Computed values

According to DFT (r2SCAN), ScNi2Al4 (Pnma) has a bare Drude plasma energy of 4.29 eV, a minimum unscreened plasma energy over polarizations of 2.20 eV, a lowest-energy plasmon of 16.66 eV, a solar absorptance of an opaque sample of 40 %, a daylight transmission at 10 nm thickness of 28 % and a width of the hyperbolic region of 0.00 eV.
At the DFT (r2SCAN) level, Pt3In2Ge (Cmcm) shows a bare Drude plasma energy of 5.55 eV, a minimum unscreened plasma energy over polarizations of 4.67 eV, a lowest-energy plasmon of 12.37 eV, a Q_LSP (−ε′/ε″) at 633 nm of 0.39 and a solar absorptance of an opaque sample of 37 %.
At the DFT (r2SCAN) level, Li (Im-3m) shows a bare Drude plasma energy of 6.96 eV, a lowest-energy plasmon of 7.29 eV, a Q_LSP (−ε′/ε″) at 633 nm of 17, a solar absorptance of an opaque sample of 3 %, a daylight transmission at 10 nm thickness of 75 % and a mean imaginary part of the interband dielectric function from 800 to 2500 nm of 0.00. In the lab, it shows a plasma energy of 6.4 eV (by fitting optical data).
According to r²SCAN+rVV10, TiSbSe4 (C2/m) has a bare Drude plasma energy of 2.70 eV, a minimum unscreened plasma energy over polarizations of 1.23 eV, a lowest-energy plasmon of 7.60 eV, an onset of interband transitions of 0.31 eV, a solar absorptance of an opaque sample of 63 % and a daylight transmission at 10 nm thickness of 49 %.
At the DFT (r2SCAN) level, MgAg2Ga (P4/mmm) shows a bare Drude plasma energy of 7.58 eV, a minimum unscreened plasma energy over polarizations of 6.64 eV, a lowest-energy plasmon of 10.17 eV, a Q_LSP (−ε′/ε″) at 633 nm of 0.70, a solar absorptance of an opaque sample of 23 % and a daylight transmission at 10 nm thickness of 23 %.
At the DFT (r2SCAN) level, ScMg2Pt (F-43m) shows a bare Drude plasma energy of 4.22 eV, a lowest-energy plasmon of 12.98 eV, a solar absorptance of an opaque sample of 47 %, a daylight transmission at 10 nm thickness of 32 % and a mean imaginary part of the interband dielectric function from 800 to 2500 nm of 20.
At the DFT (r2SCAN) level, MgZn3Sb3 (R-3) shows a bare Drude plasma energy of 3.33 eV, a minimum unscreened plasma energy over polarizations of 2.57 eV, a lowest-energy plasmon of 13.87 eV, a solar absorptance of an opaque sample of 57 %, a daylight transmission at 10 nm thickness of 34 % and a width of the hyperbolic region of 0.00 eV.
According to DFT (r2SCAN), AgSnGeS4 (Imma) has a bare Drude plasma energy of 2.24 eV, a minimum unscreened plasma energy over polarizations of 2.07 eV, a lowest-energy plasmon of 16.86 eV, a solar absorptance of an opaque sample of 74 %, a daylight transmission at 10 nm thickness of 61 % and a width of the hyperbolic region of 0.00 eV.
At the DFT (r2SCAN) level, Sc4Ga2O (I4/mmm) shows a bare Drude plasma energy of 1.56 eV, a minimum unscreened plasma energy over polarizations of 1.45 eV, a lowest-energy plasmon of 13.54 eV, a solar absorptance of an opaque sample of 47 %, a daylight transmission at 10 nm thickness of 32 % and a width of the hyperbolic region of 0.00 eV.
According to r²SCAN+rVV10, AgTe2Se3 (I4/mmm) has a bare Drude plasma energy of 6.12 eV, a minimum unscreened plasma energy over polarizations of 2.57 eV, a lowest-energy plasmon of 6.57 eV, a Q_LSP (−ε′/ε″) at 633 nm of 1.6 and a solar absorptance of an opaque sample of 23 %.
According to DFT (r2SCAN), Sc3RhZn2 (Cmmm) has a bare Drude plasma energy of 4.32 eV, a minimum unscreened plasma energy over polarizations of 3.40 eV, a lowest-energy plasmon of 13.23 eV, a Q_LSP (−ε′/ε″) at 633 nm of 0.07, a solar absorptance of an opaque sample of 44 % and a daylight transmission at 10 nm thickness of 34 %.
According to DFT (r2SCAN), Mg3Ni6Si5 (Pmmn) has a bare Drude plasma energy of 3.67 eV, a minimum unscreened plasma energy over polarizations of 2.85 eV, a lowest-energy plasmon of 18.45 eV, a Q_LSP (−ε′/ε″) at 633 nm of 0.17, a solar absorptance of an opaque sample of 39 % and a daylight transmission at 10 nm thickness of 31 %.
According to DFT (r2SCAN), ScRuZn4 (F-43m) has a bare Drude plasma energy of 2.60 eV, a lowest-energy plasmon of 14.92 eV, a solar absorptance of an opaque sample of 50 %, a daylight transmission at 10 nm thickness of 11 % and a mean imaginary part of the interband dielectric function from 800 to 2500 nm of 12.
At the DFT (r2SCAN) level, BiCrS2 (R-3m) shows a bare Drude plasma energy of 4.87 eV, a minimum unscreened plasma energy over polarizations of 0.75 eV, a lowest-energy plasmon of 7.04 eV, a solar absorptance of an opaque sample of 50 %, a daylight transmission at 10 nm thickness of 33 % and a width of the hyperbolic region of 1.00 eV.
At the DFT (r2SCAN) level, Ca3Zn3Ga8 (Immm) shows a bare Drude plasma energy of 4.32 eV, a minimum unscreened plasma energy over polarizations of 3.45 eV, a lowest-energy plasmon of 13.48 eV, a Q_LSP (−ε′/ε″) at 633 nm of 0.02, a solar absorptance of an opaque sample of 35 % and a daylight transmission at 10 nm thickness of 14 %.
According to DFT (r2SCAN), Cu2PtSi (Immm) has a bare Drude plasma energy of 6.89 eV, a minimum unscreened plasma energy over polarizations of 4.91 eV, a lowest-energy plasmon of 18.54 eV, a Q_LSP (−ε′/ε″) at 633 nm of 0.22, a solar absorptance of an opaque sample of 35 % and a daylight transmission at 10 nm thickness of 25 %.
At the DFT (r2SCAN) level, Mn (Cmcm) shows a bare Drude plasma energy of 4.44 eV, a minimum unscreened plasma energy over polarizations of 3.47 eV, a lowest-energy plasmon of 14.54 eV, a solar absorptance of an opaque sample of 46 %, a daylight transmission at 10 nm thickness of 32 % and a width of the hyperbolic region of 0.00 eV.
According to DFT (r2SCAN), Mo2Rh2Pt5 (C2/m) has a bare Drude plasma energy of 3.78 eV, a minimum unscreened plasma energy over polarizations of 3.39 eV, a Q_LSP (−ε′/ε″) at 633 nm of 0.27, a solar absorptance of an opaque sample of 28 %, a daylight transmission at 10 nm thickness of 8 % and a width of the hyperbolic region of 0.00 eV.
At the DFT (r2SCAN) level, MoFe4Pt (F-43m) shows a bare Drude plasma energy of 3.59 eV, a lowest-energy plasmon of 21.85 eV, a solar absorptance of an opaque sample of 38 %, a daylight transmission at 10 nm thickness of 15 % and a mean imaginary part of the interband dielectric function from 800 to 2500 nm of 50.
At the DFT (r2SCAN) level, L12 YPd3 (Pm-3m) shows a bare Drude plasma energy of 4.73 eV, a lowest-energy plasmon of 0.95 eV, an onset of interband transitions of 0.93 eV, an above-plasmon transparency window width of 0.00 eV, a solar absorptance of an opaque sample of 51 % and a daylight transmission at 10 nm thickness of 21 %.
At the DFT (r2SCAN) level, Sc3RhIn3Sn2 (P-62m) shows a bare Drude plasma energy of 2.88 eV, a minimum unscreened plasma energy over polarizations of 2.82 eV, a lowest-energy plasmon of 13.53 eV, a solar absorptance of an opaque sample of 49 %, a daylight transmission at 10 nm thickness of 20 % and a width of the hyperbolic region of 0.00 eV.
According to DFT (r2SCAN), NiPtCu6 (P4/mmm) has a bare Drude plasma energy of 6.11 eV, a Q_LSP (−ε′/ε″) at 633 nm of 0.55, a solar absorptance of an opaque sample of 32 %, a daylight transmission at 10 nm thickness of 25 %, a width of the hyperbolic region of 0.00 eV and a mean imaginary part of the interband dielectric function from 800 to 2500 nm of 33.
According to DFT (r2SCAN), HfVAl6 (P4/mmm) has a bare Drude plasma energy of 2.79 eV, a minimum unscreened plasma energy over polarizations of 2.23 eV, a lowest-energy plasmon of 17.08 eV, a solar absorptance of an opaque sample of 47 %, a daylight transmission at 10 nm thickness of 14 % and a width of the hyperbolic region of 0.00 eV.
According to DFT (r2SCAN), Cu2ScSe3 (C2/m) has a bare Drude plasma energy of 2.25 eV, a minimum unscreened plasma energy over polarizations of 1.56 eV, a lowest-energy plasmon of 17.48 eV, a solar absorptance of an opaque sample of 68 %, a daylight transmission at 10 nm thickness of 59 % and a width of the hyperbolic region of 0.00 eV.